* A15 Nb3Te(100)/hexagonal Ti2InN(0001), coincidence cell 2: r²SCAN+rVV10 work of separation (WoS) 3.78 J/m², d_min (film–substrate) 2.78 Å, work function difference (Nb3Te minus Ti2InN) -0.987 eV
* CuInTe2 (copper indium telluride) (Pmn2_1): r²SCAN+D3(BJ) computed band gap 0.00 eV [measured: CuInTe2 (I-42d): band gap = 1.06 eV]
* K5O6Po (C2/m): DFT (r2SCAN) DOS at the Fermi level (SOC included) 0.74 per eV per atom
* F6MgNa2Ni (P2_1/c): r²SCAN+U avg. Bader vol. (Na) 8.0 Å³, avg. Bader vol. (Mg) 4.4 Å³, avg. Bader vol. (Ni) 8.6 Å³, avg. Bader vol. (F) 13.8 Å³
* DyS2 (dysprosium disulfide) (P4/nmm): DFT (r2SCAN) (remark: metallic, and in good metals electrons carry most of the heat) bulk/shear modulus ratio 2.04, longitudinal elastic wave velocity (v_l) 5.08 km s⁻¹, S-wave velocity V_S 2.77 km s⁻¹, mean sound velocity v_m 3.09 km s⁻¹, Debye temperature 341 K, minimum lattice contribution to the thermal conductivity 0.81 W/m·K
* Ni3AuCu2Sn2 (Amm2), +3% uniaxial strain along [001], other dimensions held: DFT (r2SCAN) DOS near E_F (about ±0.2 eV) 0.547 states/eV per atom, strain energy 6.615 meV per atom, longitudinal stress in uniaxial tension (+) or compression (−) 5.051 GPa
* beta-MoSi2 (P6222), Ga on Si's site, in the growth that favours it most: r²SCAN with HSE06 band edges (remark: Its formation energy is below zero at every Fermi level, so either the crystal takes up this defect in bulk, or a competing phase that would limit it isn't listed) E_form (E_F at midgap) -0.46 eV
* ZrAu3 (Pmmn): DFT (r2SCAN) highest lattice vibrational frequency 181 1/cm, average phonon frequency ⟨ω⟩ 104 1/cm, Θ_D from the first moment of the phonon DOS 199 K, largest phonon band gap 0 1/cm, energy of zero-point lattice vibrations 19.3 meV per atom, specific heat at constant volume at 298 K 0.143 J/(g K)
* B7Fe3O14 (Cc): r²SCAN+U (remark: without LO-TO splitting) highest phonon wavenumber at q = 0 (without LO–TO splitting) 1403 1/cm
* CuNi3Sc2 (P6_3/mmc): DFT (r2SCAN) avg. Bader vol. (Sc) 10.9 Å³, avg. Bader vol. (Ni) 15.3 Å³, avg. Bader vol. (Cu) 14.5 Å³
* Ag2Si2Sr (I4/mmm): DFT (r2SCAN) ħω_p,a 5.0 eV, plasma energy along the c axis 6.0 eV
* RhSiTa (Pnma): HSE06 + spin-orbit coupling intrinsic S at 300 K 9 uV/K, intrinsic S at 600 K 7 uV/K, intrinsic S at 900 K 2 uV/K
* LiInMo2O8 (lithium indium molybdate) (C2/c): DFT (r2SCAN) one-dimensional r.m.s. amplitude of vibration of lithium atoms at 0 K 0.096 Å, one-dimensional r.m.s. amplitude of vibration of indium atoms at 0 K 0.033 Å, one-dimensional r.m.s. amplitude of vibration of molybdenum atoms at 0 K 0.033 Å, one-dimensional r.m.s. amplitude of vibration of oxygen atoms at 0 K 0.057 Å
* Ag5O4PSe (P4/nmm), (001) facet, outermost layer Se, subsurface 4 Ag, from the bulk band edges: DFT (r2SCAN) surface ionization potential (IP) 5.43 eV
* AgBiO6Sr2 (P2_1/c): DFT (r2SCAN) vibrational Helmholtz free energy at 50 K 54 meV per atom, vibrational Helmholtz free energy at 100 K 52 meV per atom, vibrational Helmholtz free energy at 200 K 39 meV per atom, vibrational Helmholtz free energy at 298 K 18 meV per atom, vibrational Helmholtz free energy at 600 K -85 meV per atom, vibrational Helmholtz free energy at 1000 K -278 meV per atom
* Mg2PdRh2Sc5 (P4/mbm): DFT (r2SCAN) Sc-3d N(E_F) per eV per Sc atom 1.03, Rh-4d N(E_F) per eV per Rh atom 0.26, Pd-4d N(E_F) per eV per Pd atom 0.19
* Sn2SrZn2 (I4/mmm): DFT (r2SCAN) Sr-site V_zz 1.48 ×10²¹ V/m², EFG asymmetry parameter η at the Sr site 0.00, unsigned quadrupole coupling constant (QCC) of Sr 10.9 MHz, highest nuclear quadrupole resonance frequency of strontium 1.82 MHz, Zn-site V_zz -4.80 ×10²¹ V/m², EFG asymmetry parameter η at the Zn site 0.00
* F6GaKNi (P312): PET-OMat-S (machine-learned potential) G_VRH 16.01 GPa, Hill Young's modulus E_H 42.05 GPa, ν (Hill average) 0.313, longitudinal wave speed c_L in a polycrystal 4.205 km s⁻¹, aggregate shear-wave velocity V_S 2.192 km s⁻¹, θ_D from the mean sound velocity 292.3 K
* ordered Hf0.5Zr0.5O2 (Pc), Sr–H complex (Sr_Hf–H_i), an ordered alloy: PBE0 transition level (3-/-) above E_v 4.44 eV
* Se2SrTl2 (R-3m): HSE06+D3 net magnetization 0.00 μ_B/atom
* Ba2IrNSe (P4/mmm): r²SCAN+rVV10 wavelength of the reflectance dip 400 nm, minimum reflectance of the dip 21 %
* gugiaite (BeCa2O7Si2), at 600 K: DFT (r2SCAN) lattice thermal conductivity κ_L 2.3 W/m·K, lattice thermal conductivity without isotope scattering 2.3 W/m·K, lattice thermal conductivity κ_L for 100 nm grains 2.1 W/m·K, lattice thermal diffusivity (D_lat) 0.72 mm²/s, isochoric volumetric heat capacity 3.17 MJ/(m³ K), heat-capacity-weighted anharmonic linewidth (% of frequency) 5.5
* C2CoSm (Amm2): DFT (r2SCAN) ε_1 at 633 nm 5.5, imaginary part of the dielectric function at 633 nm 10
* orpiment (As2S3) (P21/c), As on S's site, site 4e at 0.06 0.71 0.12: r²SCAN+rVV10 with HSE06 band edges (remark: further charges may be stable) transition level (+/3+) above E_v 0.39 eV, transition level (+/3+) below E_c 2.33 eV, donor level (0/+) above E_v 0.48 eV, donor level (0/+) below E_c 2.24 eV, acceptor level (-/0) above E_v 1.39 eV, acceptor level (-/0) below E_c 1.34 eV
* CsK2Ag3Sb2 (R-3m): r²SCAN+rVV10 shifted to the HSE06 gap static refractive index n(0) 2.87, high-frequency dielectric constant ε_∞ 8.25, refractive index n (λ = 589 nm) 3.80, Δn (long-wavelength limit) 0.087, Δn at 589 nm 0.193, photon energy at which the direct absorption coefficient reaches 1 μm⁻¹ 1.62 eV
* Mg2Rb2S3 (C2/m): r²SCAN+rVV10 effective electron mass at 10° to the a direction 0.31 mₑ, electron effective mass along the b axis 0.35 mₑ, electron effective mass m_e* at 10° from the (001) normal 0.36 mₑ
* Al2InSb3 (Cc), Al antisite on the In site (Al_In), in the growth that favours it most: r²SCAN+rVV10 with HSE06 band edges E_form (E_F at midgap) 0.06 eV
* BiFeO4Sr (P2_1/m): r²SCAN+U average iron spin moment with its induced spin polarisation included 5 Bohr magnetons
* Mn4NiO5 (R-3m): r²SCAN+U site magnetic moment (max.) 4.24 Bohr magnetons, net magnetization 0.00 T, energy by which FM order is favored over the best competing order -80 meV per magnetic atom
* a-S40Sb60: r²SCAN+rVV10 (remark: a learned potential made the glass) density 4.916 g cm⁻³, tensile modulus 25.095 GPa, mean coordination number (MCN) 2.713, average nearest-neighbor bond length 2.661 Å, energy of formation -0.070 eV per atom
* C12H18AgN5O3S (Pmn2_1): r²SCAN+rVV10 effective mass of electrons 5.50 mₑ
* FMoO4Tm (C2/m), F-site vacancy (V_F): r²SCAN with HSE06 band edges (remark: further charges may be stable) N_unpaired (q = +1) 0.00, N_unpaired (q = 0) 1